Simulation summary

Task: estimate the r2SCAN meta-GGA result for Na6FeH8 (Fm-3m, No. 225).
Answer: electron effective mass m* 0.79 m0

Task: estimate the DFT (PBEsol) result for Ag2MgSnS4 (I-42m).
Answer: heat of formation -0.54 eV/atom

Q: What does DFT (PBEsol) give for SrTiPt2Ga (I-4m2) (-1% biaxial strain in the (001) plane)?
A: The calculated bandgap energy is 0.00 eV.

Q: What does PBEsol+DMFT give for a neutral H interstitial in Mg14CrGa (P-6m2) (32-atom cell)?
A: The largest screened d-shell local moment in the paramagnetic phase is 4.165 μ_B and the instantaneous d-shell moment (maximum over sites) is 4.253 μ_B.

Q: What does r2SCAN meta-GGA give for GdCdTiSbO7 (Imma)?
A: The Curie-Weiss temperature θCW is -5.0 K.

Q: What does r2SCAN meta-GGA give for a freestanding sheet of Zr6PS9Te2 (middle pair)?
A: The calculated largest energy gap near the Fermi level is 1.126 eV and the calculated E_gap (HOMO-LUMO) is 1.126 eV.

Task: estimate the HSE06+SOC result for electron transport in Cu2HgIn2S5 (Cm, No. 8).
Answer: thermopower at 600 K for a doping level of 1e+18 cm⁻³ -324 uV/K, thermopower at 600 K for a doping level of 1e+19 cm⁻³ -149 uV/K and thermopower at 600 K for a doping level of 1e+20 cm⁻³ -49 uV/K

Task: estimate the r2SCAN meta-GGA result for Ba2PdIn7 (P-4m2, No. 115).
Answer: volume-normalised absorption cross-section of a small spherical particle in water over 400–700 nm 16 μm²/μm³ and volume-normalised absorption cross-section of a small spherical particle in water over 700–1350 nm 5.6 μm²/μm³

Q: What does DFT (PBEsol) give for ZnAlBO4 (I-4) (+1.6% biaxial strain in the (001) plane, other dimensions held)?
A: The energy difference ΔE with respect to the unstrained lattice is 5.525 meV/atom and the half-trace of the in-plane stress tensor (compression negative) is 5.314 GPa.

Task: estimate the r2SCAN+rVV10 result for InSeS (P21/c, No. 14).
Answer: bulk-to-shear modulus ratio 1.95, longitudinal speed of sound 3.53 km/s, shear-wave speed cs 1.94 km/s, average elastic wave velocity vm 2.17 km/s, θD 218 K and κ_min 0.47 W m-1 K-1

Q: What does SCAN give for MgCdZn2Te4 (I-4, No. 82)?
A: The calculated bandgap energy is 1.68 eV.

Task: estimate the r2SCAN meta-GGA result for MnCoSi (P-62m, No. 189).
Answer: absolute value of eQV_zz/h at the cobalt nucleus 19.2 MHz and highest Co NQR frequency 3.80 MHz

Task: estimate the r2SCAN meta-GGA result for Ga3PAs2 (I-4m2, No. 119).
Answer: volume 21.9 Å3/atom

Q: What does r2SCAN meta-GGA give for SrIrIn (C2/m, No. 12)?
A: The density of states at the Fermi level with spin-orbit coupling is 0.70 per eV per atom.

Task: estimate the r2SCAN+rVV10 result for K3Ca2PaTe6 (C2/m, No. 12).
Answer: ΔE(VB1–VB2) 0.00 eV

Q: What does HSE06 hybrid DFT give for C16H16N2O4 (P-1, No. 2)?
A: The calculated Eg (direct) is 3.99 eV and the calculated band gap including spin-orbit coupling is 3.82 eV.

Q: What does r2SCAN+rVV10 shifted to the HSE06 gap give for NaTl3Cl6 (P21/c)?
A: The long-wavelength limit of the optical refractive index n∞ is 1.97, the ε∞ is 3.86, the optical constant n at 589 nm is 2.04, the optical birefringence (λ → ∞) is 0.006, the birefringence at 589 nm is 0.010 and the Vd is 16.

Task: estimate the r2SCAN meta-GGA result for K3Sm(PO4)2 (P21/m, No. 11).
Answer: mean Bader atomic volume of potassium 18.0 Å^3, mean Bader atomic volume of samarium 15.1 Å^3, mean Bader atomic volume of phosphorus 2.8 Å^3 and mean Bader atomic volume of oxygen 15.4 Å^3

Task: estimate the r2SCAN meta-GGA result for ZrNbMn (I4mm).
Answer: reflectivity for light of wavelength 450 nm 54 %, reflectivity for light of wavelength 550 nm 57 %, reflectivity for light of wavelength 633 nm 62 % and reflectivity for light of wavelength 650 nm 63 %

Task: estimate the r2SCAN meta-GGA result for La2Ag2GeSi (P-6m2, No. 187).
Answer: resistivity–mean free path product along the worst axis 199 ×10⁻¹⁶ Ω m²

Task: estimate the r2SCAN with HSE06's shift result for amorphous As38Ge22Te40 (remark: a learned potential made the glass; this method failed a lab check: Tauc gap, between like materials).
Answer: calculated Tauc bandgap Eg 0.700 eV

Task: estimate the HSE06 hybrid DFT result for Rb2ZnH4 (Pnma, No. 62).
Answer: calculated Eg (direct) 5.23 eV and calculated band gap including spin-orbit coupling 5.19 eV

Q: What does r2SCAN+U+rVV10 give for CrWF7 (P-1, No. 2)?
A: The heat of formation is -2.81 eV/atom.

Q: What does r2SCAN meta-GGA give for Sr2CrPd3As4 (P-4m2)?
A: The d(log moment)/d(log volume) is 0.61 and the B is 86.8 GPa.

Q: What does PET-OMat-S (machine-learned potential) give for LaWB4 (Cmmm, No. 65)?
A: The volume is 11.6 Å3/atom.

Task: estimate the r2SCAN meta-GGA result for La2Pd4ZnSi3 (P-4m2, No. 115).
Answer: real part ε1 of the complex permittivity for 633 nm light -1.9 and imaginary part of the dielectric constant at a wavelength of 633 nm 13

Q: What does r2SCAN meta-GGA give for Na5MnS4 (Pmmn, No. 59)?
A: The energy above hull (E_hull) is 53 meV/atom, the energy of cohesion is 3.21 eV/atom and the crystal density is 2.04 g/cm3.

Task: estimate the r2SCAN meta-GGA result for Ti6CON (P42nm).
Answer: modulus of elasticity in shear 106 GPa, modulus of elasticity 271 GPa, lateral contraction ratio ν 0.28, crystal density 4.86 g/cm3, B 202 GPa and AU 1.9

Q: What does r2SCAN meta-GGA give for Co21B6Sb2 (Fm-3m, No. 225)?
A: The density of states at the Fermi level with spin-orbit coupling is 0.88 per eV per atom.

Q: What does rev-vdW-DF2 give for CdAl2SnO6 (P-3m1, No. 164) (+1% equibiaxial strain in (0001))?
A: The volume is 11.7 Å3/atom.

Task: estimate the r2SCAN meta-GGA result for Hf2Zr6Fe (P-62m, No. 189).
Answer: plasma frequency 3.14 eV, rms band velocity at the Fermi level 2.61 ×10⁵ m/s, product of electrical resistivity ρ and carrier mean free path λ 14.4 ×10⁻¹⁶ Ω m², minimum plasma frequency 1.45 eV, highest plasma frequency ωp in any direction 5.04 eV and resistivity × MFP along the best axis 5.99 ×10⁻¹⁶ Ω m²

Q: What does rev-vdW-DF2 give for SO2 (P42/mbc, No. 135)?
A: The strong-absorption edge at α = 10 × 10⁴ cm⁻¹ is 4.470 eV, the power reflection coefficient at 589 nm is 11.33 %, the optical constant n at 589 nm is 2.015, the k at 589 nm is 0.000, the optical constant n at 193 nm is 1.921 and the k at 193 nm is 1.303.
Experimentally, SO2 (Aea2) has a refractive index of 1.48 (film, at 670 nm, 85 K, two-angle laser interferometry).